Cu2GaAlS4 (I-4), at 300 K by r²SCAN => lattice thermal conductivity κ<sub>L</sub> in the a direction 8.3 W/m-K, lattice contribution to the b-axis thermal conductivity 8.3 W/m-K, phonon thermal conductivity parallel to c 8.0 W/m-K
Cl<sub>6</sub>Li<sub>2</sub>Mo (R-3, No. 148) by r²SCAN+U+rVV10 shifted to the HSE06 gap => n(E ⊥ c) at 589 nm 2.07, index of refraction along c at a wavelength of 589 nm 2.11
Au<sub>3</sub>Nb<sub>12</sub>Ta (Pmmm, No. 47) by r²SCAN => principal component of the electric field gradient at the tantalum site 2.36 ×10²¹ V/m², Ta quadrupolar asymmetry parameter η<sub>Q</sub> 0.55, magnitude of the Ta quadrupole coupling constant 181 MHz, frequency of the uppermost Ta NQR line 37.6 MHz
GdHO<sub>5</sub>S (P2<sub>1</sub>/c, No. 14), (10-1) facet, top layer O (out of O<sub>4</sub>H<sub>2</sub>), then O (out of GdO), S, O, Gd (out of GdO), O, O<sub>3</sub>H<sub>2</sub> (out of O<sub>4</sub>H<sub>2</sub>) and O by r²SCAN => occupied surface-state energy relative to the VBM 0.77 eV, isotropic surface stress f (tensile positive) 0.8 N/m
MgS<sub>3</sub>TeZn<sub>3</sub> (P3m1, No. 156) by r²SCAN => atomic volume 22.5 A^3/atom
Ce7IrBr12 (R-3) by r²SCAN+U => calculated bandgap 0.00 eV
Ac<sub>7</sub>Ca<sub>14</sub>I<sub>28</sub>NP<sub>6</sub> (P3, No. 143), site: Ac1 by an estimate of Ce³⁺'s light (PBEsol ΔSCF and a learned potential's force constants, scaled to measurement) => estimated Ce³⁺ 5d→4f emission energy 1.94 eV
Sr2Pd3Ag (R-3m) by r²SCAN => single-crystal elastic constant C11 127 GPa, single-crystal elastic constant C12 56.2 GPa, single-crystal elastic constant C13 55.8 GPa, single-crystal elastic constant C33 139 GPa, single-crystal elastic constant C44 26.9 GPa, single-crystal elastic constant C14 7.0 GPa
hexagonal gallium(III) nitride, C<sub>Ga</sub>-Ca<sub>Ga</sub> associate by r²SCAN => binding energy E<sub>b</sub> (C<sub>Ga</sub><sup>1+</sup> + Ca<sub>Ga</sub><sup>0</sup> → (C<sub>Ga</sub>-Ca<sub>Ga</sub>)<sup>1+</sup>, energy cost of separating the pair) 1.72 eV, binding energy E<sub>b</sub> (C<sub>Ga</sub><sup>1+</sup> + Ca<sub>Ga</sub><sup>1-</sup> → (C<sub>Ga</sub>-Ca<sub>Ga</sub>)<sup>0</sup>, energy cost of separating the pair) 1.57 eV
Hf<sub>6</sub>PtTe<sub>2</sub> (P31m, No. 157) by r²SCAN => a-axis lattice constant 7.679 Å, c-axis length 3.701 Å
LiIr5Be6 (Immm) by r²SCAN => colour parameter L* 76, CIELAB red-green coordinate a* 1, color parameter b* -2, metric chroma C*<sub>ab</sub> 2
As<sub>3</sub>Ba<sub>3</sub>OTa (Pnma, No. 62) by r²SCAN+rVV10 shifted to the HSE06 gap => calculated offset of the absorption onset above the band gap 0.20 eV, direct absorption onset at α = 10 μm⁻¹ 2.06 eV, absorption coefficient at 589 nm from direct transitions 13 per μm, photovoltaic efficiency limit of a 0.5 μm film from direct optical transitions 23.5 %
δ-hafnium mononitride, compare: structure by GGA-PBEsol => V<sub>PBEsol</sub> 11.40 A^3/atom, formation energy calculated with the PBEsol functional -1.875 eV per atom [experiment: volume 11.53 Å³/atom (diffraction), formation enthalpy -369.4 kJ/mol (NaCl type)]
InAs0.25P0.75/Ge on In0.315Ga0.685As(110) by HSE06 + SOC => VBO (first layer − the second layer) -0.751 eV, calculated band gap of the first layer 1.13 eV, calculated band gap of the second layer 0.214 eV
tungsten diboride (R-3m, No. 166), (10-14) facet by r²SCAN => E<sub>surf</sub> 2.22 J/m^2
La<sub>4</sub>O<sub>24</sub>Pb<sub>4</sub>Ti<sub>7</sub> (P1, No. 1) by r²SCANh => high-frequency dielectric constant 5.78, lowest optical phonon frequency at Γ 36 cm⁻¹, max. Gamma-point phonon frequency (incl. LO/TO splitting) 816 cm⁻¹